We ran DFT (PBEsol) on a neutral vacant Nb site in TaNbPd in P4/nmm (24-atom simulation cell, with respect to the elemental phases) and found that its ΔE_f is 3.38 eV. When electrons as charge carriers in BaGaSbO5 in C2/c is calculated with HSE06 + SOC, the S at carrier concentration 1e+18 cm⁻³ and T = 300 K is -354 μV K⁻¹, the S at carrier concentration 1e+19 cm⁻³ and T = 300 K is -169 μV K⁻¹ and the S at carrier concentration 1e+20 cm⁻³ and T = 300 K is -48 μV K⁻¹. When CuAu-I ordered InGaAs2 in P-4m2 is calculated with r²SCAN+rVV10, the computed Kane energy parameter of the lowest vertical band-to-band transition is 9.74 eV. We ran r2SCAN meta-GGA on Mg2Cu in Fddd and found that its shear elastic modulus is 32.7 GPa, its Young's modulus is 83.3 GPa, its Poisson's ratio is 0.28, its D_calc is 3.50 g/cm³, its bulk modulus is 61.7 GPa and its universal anisotropy index (5G_V/G_R + K_V/K_R − 6) is 0.61. When CuPtF6 in R-3 (+1% [0001] uniaxial strain) is calculated with DFT (PBEsol), the density of states within about 0.2 eV of the Fermi energy is 0.682 states/eV per atom, the spin polarization near the Fermi level is -99.86 %, the maximum local spin moment is 0.659 μ_B, the total energy per atom referenced to zero strain is 0.172 meV per atom and the uniaxial stress (tension positive) is 0.525 GPa. We ran r2SCAN meta-GGA on the (110) facet of Ce5Tl3 in I4/mcm (outermost layer half a layer of Tl, subsurface 2 Ce) and found that its outward relaxation of surface Tl atoms relative to the slab center is -0.81 Å. We ran DFT (PBEsol) on SnSi5C6 in Pmm2 and found that its bulk modulus is 204 GPa. When AgAlGeO4 in R3c is calculated with r2SCAN meta-GGA, the average volume per atom is 19.3 A^3/atom. When MgSc2HfO6 in R3 is calculated with r2SCAN meta-GGA, the wavenumber of the lowest-lying optical phonon at the Brillouin zone centre (negative if imaginary) is 176.0 cm⁻¹. When Na3ScF6 in Fm-3m is calculated with DD-PBE0, the computed electronic band gap is 11.42 eV. We ran r2SCAN meta-GGA on Hf2ZrIrAu2Ga3 in Amm2 and found that its V_zz(Hf) is -11.6 ×10²¹ V/m², its abs(C_Q) for Hf is 943 MHz, its Hf NQR frequency ν_NQR (highest line) is 201 MHz, its V_zz(Zr) is -5.05 ×10²¹ V/m² and its EFG asymmetry parameter η at the Zr site is 0.40. We ran DFT (PBEsol) on Sr2Mg3O5 in Immm (-0.8% [001] uniaxial strain) and found that its wavenumber of the lowest-lying optical phonon at the Brillouin zone centre (negative if imaginary) is -106.0 cm⁻¹, its mean electronic dielectric constant ε_∞ is 3.806 and its n_avg (long-wavelength limit, mean over directions) is 1.951. When Mg2SiO4 in Imma is calculated with DFT (PBEsol) (remark: without LO-TO splitting), the highest Γ-point phonon frequency is 764 cm⁻¹. When Mg2SiO4 (spinel, Fd-3m) is measured, the highest zone-centre phonon is 837 cm⁻¹ (powder, micro-Raman). We ran r²SCAN+rVV10 on B5AsN4 in P21 and found that its average volume per atom is 9.7 A^3/atom. We ran r²SCAN+rVV10 on Rb4ScNp3S8 in R-3m and found that its total magnetic moment per atom is 0.75 μB per atom. When AgSeF5 in Pnma is calculated with r2SCAN meta-GGA, the r2SCAN band gap without spin-orbit coupling is 3.72 eV. When Si at the O position in melt-quenched amorphous Ta28.57O71.43 (site-averaged) is calculated with HSE06 hybrid DFT (remark: this method missed its lab check; a learned potential made the glass; only 1 of 6 sites gave a value), the vertical defect level above E_v, charge state -1 to -2 is 4.93 eV and the E_CBM − ε_vert(-1→-2) is -0.09 eV. We ran r²SCAN+rVV10 on Pt substituting for Ni in ZrFeNi4 in F-43m (1 in 16) and found that its density of states within about 0.4 eV of the Fermi energy is 0.829 states/eV per atom, its spin polarization near the Fermi level is -53.93 %, its net μ_spin per cell is 16.5 μ_B and its maximum local spin moment is 3.211 μ_B. When beta-CoSO4 (300 K) is calculated with r²SCAN+U, the median heat-carrier MFP is 11 nm, the median speed of heat-carrying phonons is 3.1 km/s and the median relaxation time of heat-carrying phonons is 4.0 ps. When perovskite InCrO3 is calculated with r²SCAN+U and HSE06, the static relative permittivity is 27.0. We ran r2SCAN meta-GGA on sorensenite (Na4Be2SnSi6O18·2H2O) and found that its closest H–O contact distance is 0.98 Å, its closest Be–O contact distance is 1.58 Å, its closest Si–O contact distance is 1.59 Å, its closest Sn–O contact distance is 2.04 Å and its closest Na–O contact distance is 2.36 Å. We ran r2SCAN meta-GGA on Pt4Cu in R-3m and found that its unscreened Drude plasma energy is 7.44 eV, its unscreened plasma energy (minimum over polarisation directions) is 5.88 eV, its −Re(ε)/Im(ε) at a wavelength of 633 nm is 0.94, its total solar absorptance of an opaque surface is 22 %, its daylight transmittance of a 10 nm film is 20 % and its energy width ΔE of the hyperbolic window is 0.00 eV. We ran r²SCAN+rVV10 on La3RuBr3 in I4132 and found that its CIELAB lightness L* is 64, its CIE 1976 a* coordinate is -6, its CIE 1976 b* coordinate is 5 and its C*_ab is 8. We ran r²SCAN + SOC on electrons as charge carriers in AgRhGeS4 in Imma (remark: The undoped crystal's own electrons and holes change the coefficient by 10 μV/K or more up to 10¹⁸ per cm³ at 900 K, and the second set's often at heavier doping and lower temperature too. Those values hang on the gap, and on giving electrons and holes the same relaxation time. r2SCAN usually makes a gap too narrow. HSE06 gives these bands a gap of 1.52 eV) and found that its S at carrier concentration 1e+18 cm⁻³ and T = 900 K is -590 μV K⁻¹, its S at carrier concentration 1e+19 cm⁻³ and T = 900 K is -500 μV K⁻¹, its S at carrier concentration 1e+20 cm⁻³ and T = 900 K is -309 μV K⁻¹ and its S at carrier concentration 1e+21 cm⁻³ and T = 900 K is -137 μV K⁻¹. When the (100) facet of Y3Ir in Pnma (outermost layer 2 Y, subsurface Ir) is calculated with r2SCAN meta-GGA, the outward relaxation of surface Y atoms relative to the slab center is -0.34 Å. We ran r2SCAN meta-GGA on Zr2Ni2AlSb in I-42d (300 K) and found that its κ_ph ∥ a is 12 W m-1 K-1, its lattice thermal conductivity along the b axis is 12 W m-1 K-1 and its lattice part of the thermal conductivity along c is 11 W m-1 K-1. When NpH2Br6 in Pnnm is calculated with r²SCAN+rVV10 shifted to the HSE06 gap, the refractive index extrapolated to infinite wavelength is 1.95, the optical permittivity ε_opt is 3.80, the refractive index at a wavelength of 589 nm is 2.02, the Δn(λ → ∞) is 0.222, the 589 nm birefringence is 0.250 and the Abbe value is 17. When Cs2TlSbCl6 in Fm-3m is calculated with r²SCAN shifted to the HSE06 gap + SOC, the refractive index extrapolated to infinite wavelength is 2.10, the optical permittivity ε_opt is 4.43, the refractive index at a wavelength of 589 nm is 2.34, the energy at which direct absorption first reaches 1 per micrometre is 1.36 eV, the computed absorption onset energy minus bandgap is 0.14 eV and the energy at which direct absorption first reaches 10 per micrometre is 2.62 eV. We ran r²SCAN+rVV10 on Sr4As3 in I-43d and found that its abs(C_Q) for As is 28.4 MHz and its As NQR frequency ν_NQR (highest line) is 14.2 MHz. We ran r2SCAN meta-GGA on Sc3CoZn2 in P4/mmm (remark: metallic, and in good metals electrons carry most of the heat) and found that its B/G is 1.67, its longitudinal wave velocity is 5.52 km/s, its transverse sound velocity is 3.19 km/s, its mean sound speed is 3.54 km/s, its Debye temperature is 406 K and its theoretical minimum κ_L is 0.98 W m-1 K-1. We ran HSE06 hybrid DFT on SrMoO4 in C2/m and found that its computed lowest direct bandgap is 5.64 eV and its computed E_gap with SO coupling is 5.64 eV. We ran HSE06 hybrid DFT on Sr4Pt3P in Pmm2 and found that its density of states within about 0.2 eV of the Fermi energy is 0.276 states/eV per atom, its Voigt–Reuss–Hill shear modulus is 24.62 GPa, its Hill-averaged Young's modulus is 62.93 GPa, its ν_H is 0.278, its polycrystalline longitudinal elastic wave velocity v_l is 3.288 km/s and its polycrystalline transverse sound velocity is 1.823 km/s.